DFT results

CoPdSn4 (R-3m) | r²SCAN | bulk modulus 96 GPa
SrFe<sub>8</sub>Sc<sub>4</sub>V<sub>2</sub>O<sub>24</sub> (P-3m1) | r2SCAN+U | bulk modulus 162 GPa
Sb<sub>2</sub>S<sub>3</sub> (C2/m) | r2SCAN+rVV10 | bulk modulus 21 GPa [observed: Sb2S3 (Pnma): bulk modulus 26.9 GPa]
Co<sub>2</sub>N (Cmmm) | r²SCAN | bulk modulus 203 GPa
Ca<sub>5</sub>Pt<sub>2</sub>Sn (I4/mcm) | r²SCAN | bulk modulus 43 GPa
BaYMn<sub>4</sub>P<sub>4</sub> (P4/mmm), at 3 GPa | HSE12s (remark: doubtful) | bulk modulus 67 GPa
Co<sub>6</sub>OF<sub>11</sub> (Amm2) | r2SCAN+U | bulk modulus 121 GPa
Zn<sub>2</sub>MnS<sub>3</sub> (Cc) | r²SCAN | bulk modulus 72 GPa
Cs<sub>4</sub>Au<sub>2</sub>BiSb (Amm2) | HSE | bulk modulus 13 GPa
W<sub>2</sub>IrNi (Pmm2) | MACE-MPA-0 (machine-learned potential) | bulk modulus 309 GPa
Cs<sub>2</sub>NaSbO<sub>4</sub> (I-4) | GGA-PBEsol | bulk modulus 32 GPa
Cr<sub>2</sub>FeB<sub>2</sub> (P4/mbm) | r²SCAN | bulk modulus 282 GPa
Pd<sub>2</sub>PtAs (Cmcm) | r²SCAN | bulk modulus 175 GPa
Ta<sub>3</sub>Nb<sub>2</sub>W<sub>4</sub> (C2/m) | r²SCAN | bulk modulus 242 GPa
Cs3Rb(SeO3)2 (P-3m1) | r2SCAN+rVV10 | bulk modulus 27 GPa
CsSCN (Pnma) | r2SCAN+rVV10 | bulk modulus 16 GPa [observed: bulk modulus 13.2 GPa (adiabatic)]
BaSnV<sub>2</sub>O<sub>8</sub> (P-3) | r²SCAN | bulk modulus 30 GPa
Ca<sub>2</sub>CuZn<sub>7</sub> (P-4m2) | r²SCAN | bulk modulus 62 GPa
rubidium mercury tin telluride Rb2HgSnTe4 (I-42m) | r²SCAN | bulk modulus 17 GPa
BeIn<sub>2</sub>S<sub>4</sub> (Fd-3m) | r2SCAN+rVV10 | bulk modulus 85 GPa
GdNiB<sub>5</sub>O<sub>10</sub> (P2<sub>1</sub>/c) | r2SCAN+U | bulk modulus 169 GPa
InPbSb (R3m) | PET-OMAD-S (machine-learned potential) | bulk modulus 36 GPa
Sr4CaMgAl4N8 (C2) | r²SCAN | bulk modulus 108 GPa
delafossite CuCrO<sub>2</sub> | r²SCAN | bulk modulus 173 GPa [observed: bulk modulus 156 GPa (delafossite, rhombohedral, powder, high-pressure XRD)]
LaPt (Cmcm) | r²SCAN | bulk modulus 89 GPa
PbMoO4 (I41/amd) | r²SCAN | bulk modulus 70 GPa [observed: PbMoO4 (I41/a): bulk modulus 72.29 GPa (298 K, adiabatic, Hill average from single-crystal elastic constants, ultrasonic pulse)]
Pt<sub>9</sub>GaAl<sub>2</sub> (P4/mmm) | r²SCAN | bulk modulus 245 GPa
Ca2NiPd2 (Cmce) | r²SCAN | bulk modulus 78 GPa
Zn5Se3Te2 (R3m) | PET-OMAD-S (machine-learned potential) | bulk modulus 56 GPa
AlTi2V2N3 (P63/mmc) | r²SCAN | bulk modulus 211 GPa
Ba<sub>2</sub>NaAuO<sub>4</sub> (P4/mmm) | GGA-PBEsol | bulk modulus 84 GPa
LaMg<sub>5</sub>Ir<sub>2</sub> (Immm) | r²SCAN | bulk modulus 68 GPa